Experiment gives BAs (F-43m) a smallest direct gap of 4.12 eV (298 K, ellipsometry). Calculations on cubic BAs [F-43m] with G₀W₀@r²SCAN yield a minimum direct G0W0 band gap (r2SCAN starting point) of 4.29 eV and a lowest direct bandgap relative to the fundamental bandgap (one-shot GW from r2SCAN) of 2.22 eV.
With r²SCAN+rVV10, we obtain for Pd4PtAlI2 [I4/mmm] a ΔE<sub>f</sub> of -0.44 eV/atom.
Calculations on CdAs<sub>2</sub>O<sub>6</sub> [P-31m, trigonal] with DFT (PBE) yield a modulus of rigidity of 57 GPa and a Young's modulus of elasticity of 150 GPa.
Calculations on InAl<sub>2</sub>As<sub>3</sub> [I-4m2, tetragonal] with B3LYP yield a theoretical bandgap of 2.24 eV.
With r²SCAN+rVV10, we obtain for ThSbI [F-43m, cubic] a modulus of rigidity of 13 GPa and a Young's modulus of elasticity of 36 GPa.
With PBE+D3(BJ), we obtain for a free-standing 2D crystal of SnSSe [P3m1, trigonal] (2L) an energy of cleavage of 0.37 J/m2.
Calculations on interstitial hydrogen in TbNiAl<sub>4</sub> [Cmcm, orthorhombic] with DFT (r2SCAN) (remark: 4f moments left out) yield a binding energy of a single interstitial H atom of -0.21 eV, an excess volume of the cell with one added H atom over the pristine cell of 2.2 Å^3 and a net cell magnetic moment change ΔM for one added H atom of 0.00 μB.
In experiments on unstrained BP (F-43m), the band gap is 2.0 eV (300 K). With GW (G₀W₀@PBE), we obtain for zinc-blende BP [F-43m, cubic] (-1.5% strain applied along the [110] axis) a theoretical bandgap of 1.74 eV.